First-principles data

Compound & Symmetry & System & Theory & Remark & Calculated optical band gap energy [eV] & measured \\
\hline
SmScO3 & Pnma & on the r2SCAN structure & G0W0 and the Bethe-Salpeter equation, for the lowest exciton, which may be dark or indirect & 4f levels left out & 6.33 & SmScO3 (Pnma): optical gap 5.55 eV (from extrapolating the direct absorption edge, at an unstated temperature, by spectroscopic ellipsometry, on a film) \\
perovskite SnBaO$_3$ & - & at the r²SCAN equilibrium geometry & G0W0 and the Wannier-Mott model, for the lowest exciton, which may be dark or indirect & estimated for the indirect exciton, with the direct one at 3.32 eV, and with the binding by the Wannier–Mott model & 2.86 & band gap 3.1 eV (perovskite) \\